Experimental results

When Bi8Se9 (R-3m, hexagonal axes, Z = 3, powder X-ray diffraction) is measured, the cell volume V is 1499 Å³, or 29.39 Å³ per atom. When Li2MnO3 (C2/m, 24 atoms per cell, diffraction) is measured, the cell volume V is 197.7 Å³, or 8.24 Å³ per atom. When CaHfO3 (Pnma, Z = 4, powder, X-ray diffraction) is measured, the cell volume V is 254.8 Å³, or 12.74 Å³ per atom. When EuMo6S8 (P-1, Z = 1, 40 K, diffraction) is measured, the cell volume V is 280 Å³, or 18.67 Å³ per atom. When Tl2SnGe3O9 (P-3c1, Z = 6, diffraction) is measured, the cell volume V is 1339 Å³, or 14.88 Å³ per atom. When C6H4O5N2 (P212121, 68 atoms per cell, 293 K, diffraction) is measured, the cell volume V is 718.8 Å³, or 10.57 Å³ per atom. When Co2Ta (β, C15 Cu2Mg type, Fd-3m, 24 atoms per cell, high-temperature phase) is measured, the cell volume V is 303.5 Å³, or 12.64 Å³ per atom. Researchers measured Mg3Al2Si3O12 (Ia-3d, 160 atoms per cell, 298 K, diffraction) and found that its cell volume V is 1503 Å³, or 9.40 Å³ per atom. When C9H9ClO3 (P21, 44 atoms per cell, 122 K, diffraction) is measured, the cell volume V is 452.7 Å³, or 10.29 Å³ per atom. Researchers measured Pt3Th7 (Fe3Th7 type, P63mc, Z = 2) and found that its cell volume V is 563.5 Å³, or 28.18 Å³ per atom. When In2Se3 (α, rhombohedral, R3m, hexagonal axes, 15 atoms per cell) is measured, the cell volume V is 408.7 Å³, or 27.25 Å³ per atom. When PuTe (Fm-3m, 8 atoms per cell) is measured, the cell volume V is 232.7 Å³, or 29.09 Å³ per atom. When GdAuAl4Ge2 (R-3m, hexagonal axes, Z = 3) is measured, the cell volume V is 476.3 Å³, or 19.84 Å³ per atom. When Fe2Ge3 (P-4c2, 20 atoms per cell) is measured, the cell volume V is 278.8 Å³, or 13.94 Å³ per atom. When RbCuC2 (P42/mmc, 8 atoms per cell, 10 K, time-of-flight neutron powder diffraction) is measured, the cell volume V is 199.1 Å³, or 24.89 Å³ per atom. Researchers measured KVOPO4 (Pna21, Z = 8, 300 K, Pna21 setting, powder XRD) and found that its cell volume V is 853.4 Å³, or 13.33 Å³ per atom. When ZrCr2 (C15, Fd-3m, 24 atoms per cell, baked, X-ray diffraction) is measured, the cell volume V is 371.7 Å³, or 15.49 Å³ per atom. Researchers measured CuInCr4Se8 (cubic breathing-pyrochlore spinel, Cu/In ordered, F-43m, 56 atoms per cell, 150 K, neutron powder diffraction) and found that its cell volume V is 1176 Å³, or 21.00 Å³ per atom. When Rb2HgB9Se9 (P-1, Z = 2, diffraction) is measured, the cell volume V is 982.8 Å³, or 23.40 Å³ per atom. When LuPd2Sn (Fm-3m, Z = 4, polycrystal, powder X-ray diffraction) is measured, the cell volume V is 292.8 Å³, or 18.30 Å³ per atom. When SrO (cubic, Fm-3m, 8 atoms per cell) is measured, the cell volume V is 137.1 Å³, or 17.13 Å³ per atom. Researchers measured LiF (sodium chloride structure, Fm-3m, Z = 4, 298 K) and found that its cell volume V is 64.96 Å³, or 8.12 Å³ per atom. Researchers measured ZrC (NaCl type, Fm-3m, 8 atoms per cell) and found that its cell volume V is 103.8 Å³, or 12.97 Å³ per atom. Researchers measured AlN (cph, P63mc, 4 atoms per cell) and found that its cell volume V is 41.59 Å³, or 10.40 Å³ per atom.